Compound  Symmetry  System  measured  Functional  Remark  Result
YS2  P21/c  -  -  TM  doubtful: the gap is so narrow that the bands may be inverted  hole eff. mass (directional harmonic avg.) 0.304 m0
CsCaIrCl6 (cesium calcium iridium chloride)  P312  -  -  r2SCAN+rVV10  -  size of the Ca NMR quadrupolar coupling CQ 1.39 MHz; highest-frequency Ca NQR line 0.298 MHz; Vzz(Cl) 18.6 ×10²¹ V/m²; quadrupole asymmetry parameter for chlorine 0.26; size of the Cl NMR quadrupolar coupling CQ 36.8 MHz; highest-frequency Cl NQR line 18.6 MHz
Ca4TiN4 (calcium titanium nitride)  P-1  titanium monovacancy (V_Ti), in the growth that favours it most  -  r2SCAN with HSE06 band edges  -  formation energy in the -3 charge state with the Fermi level at the valence band maximum 10.84 eV; formation energy in the -4 charge state with the Fermi level at the valence band maximum 13.01 eV
CoRu3  P63/mmc  (0001) surface, no spin  -  DFT (LDA)  -  vacuum work function 5.43 eV
U3Co3Sb4 (uranium cobalt antimonide)  I-43d  121Sb Mössbauer spectroscopy  -  DFT (r2SCAN)  -  Sb isomer shift relative to InSb 1.51 mm/s; quadrupolar coupling constant at the Sb nucleus 3.23 mm/s; Vzz(Sb) -7.36 ×10²¹ V/m²; quadrupole asymmetry parameter for antimony 0.00
Tl2Ni2O7  C2  -  -  r2SCAN+U  -  modulus of elasticity in shear 24 GPa; Young's modulus E 63 GPa
ordered Mg0.5Zn0.5Se0.5S0.5  P3m1  -  -  Boltzmann equation in r2SCAN+rVV10  -  relative coherence contribution to the lattice thermal conductivity at 300 K (BTE, r2SCAN) 0.44 %; max-to-min anisotropy ratio of the phonon thermal conductivity at 300 K from r²SCAN BTE calculations 1.39; minimum principal component of κph(300 K) from the BTE at the r²SCAN level 13.60 W/(m·K); mean relative spectral width of the phonon modes at 300 K from Boltzmann transport theory at the r²SCAN level 1.02 %; orientation-averaged phonon thermal conductivity at 300 K from r²SCAN Boltzmann transport calculations 17.10 W/(m·K)
lonsdaleite elemental silicon  -  -0.5% uniaxial strain along [0001]  unstrained Si (4-layer polytype, P63/mmc): highest zone-centre phonon = 516 cm⁻¹ (powder, Raman at room temperature)  GFN1-xTB (tight binding)  without LO-TO splitting  highest optical phonon frequency at Γ 441 1/cm
CsLiTeCl6  P312  -  -  BLYP+D3(BJ)  -  average electron effective mass 2.29 m0
LaPtGeSi2  I4mm  -  -  DFT (r2SCAN)  -  elastic tensor component C11 183 GPa; elastic tensor component C12 85.1 GPa; elastic tensor component C13 76.7 GPa; elastic tensor component C33 196 GPa; elastic tensor component C44 58.9 GPa; elastic tensor component C66 59.5 GPa
intermetallic CaAu12  I4/mmm  -  -  DFT (r2SCAN)  -  bare intraband plasma frequency ħω_p 5.55 eV; smallest principal Drude plasma energy ħω_p 5.10 eV; plasmonic figure of merit −ε′/ε″ at 633 nm 1.3; solar energy absorption of an opaque layer 29 %; visible light transmittance of a 10 nm film 43 %; spectral width of the indefinite-permittivity range 0.00 eV
Cu2Pd3O8 (copper palladium oxide)  C2/m  -  -  r2SCAN+U  -  distance to the convex hull 34 meV per atom; theoretical density 6.62 g/cm^3
nickelous oxide  I4/mmm  spins parallel  -  MS-PBEl  -  magnetic moment per atom 1.00 μ_B/atom
intermetallic YNiPb  Pnma  (001) facet, Y termination above NiPb  -  DFT (r2SCAN)  -  vacuum work function 3.17 eV
VSe2  Cmce  sheet, 1 layer  -  DFT (LDA)  -  surface ionization potential 5.71 eV
In2AlCrS6 (indium aluminum chromium sulfide)  C2/c  -  -  r2SCAN and PBEsol+U  -  static relative permittivity 16.9
BaMg3Rh2  Cmcm  -  -  DFT (r2SCAN)  -  volume 21.9 Å³/atom
MgSe  R3m  holes  -  r2SCAN with spin–orbit coupling  -  thermoelectric power at 600 K and a carrier density of 1e+18 cm⁻³ 686 μV K⁻¹; thermoelectric power at 600 K and a carrier density of 1e+19 cm⁻³ 488 μV K⁻¹; thermoelectric power at 600 K and a carrier density of 1e+20 cm⁻³ 293 μV K⁻¹; thermoelectric power at 600 K and a carrier density of 1e+21 cm⁻³ 120 μV K⁻¹
CuZn(OH)3Cl  P21/m  -  -  r2SCAN+U+rVV10  -  calculated Eg (direct) 2.37 eV
Na3NpGe2Se6  C2/m  -  -  r2SCAN+rVV10  -  magnetic moment per atom 0.00 μ_B/atom
Ag2CdGeTe4  I-4  -  -  r2SCAN+rVV10  -  me* in the ab plane 0.077 m0; electron effective mass along [001] 0.070 m0
In4Ga2As3Sb3  P3m1  +1% uniaxial strain along [1-100]  -  HISS  -  volume 29.4 Å³/atom
ordered Cs0.5Li0.5YO2  Cmcm  -  -  DFT (r2SCAN)  -  average electron effective mass 0.68 m0
ordered W0.75Mo0.25Te2  P-6m2  -  -  r2SCAN+rVV10  -  modulus of elasticity in shear 31.8 GPa; Young's modulus E 75.5 GPa; Poisson coefficient 0.19; theoretical density 8.99 g/cm^3; bulk modulus (K) 33.8 GPa; universal anisotropy index A^U 2.0